Formula  Space group  Theory  Remark  ΔEf [eV atom⁻¹]  measured
tetragonal MgRu2Al3  P4/mmm  PET-OMAD-S (machine-learned potential)  -  -0.50  -
tetragonal In2GeS4  I-4m2  DFT-PBEsol  -  -0.39  -
triclinic SrCa15LaCu31O64  P1  r2SCAN+U  -  -1.52  -
K2Ca(CO3)2  R-3m  DFT-r2SCAN  -  -2.17  -
L10 TiAl  -  PET-OMAD-S (machine-learned potential)  -  -0.41  formation enthalpy -72.7 kJ/mol
cubic ScMnRh2  Fm-3m  DFT-HSE06  doubtful: it includes the strain energy of another functional's geometry  -0.95  -
Cd5HgS5Te  P3m1  SevenNet-0+D3(BJ) (machine-learned potential)  -  -0.53  -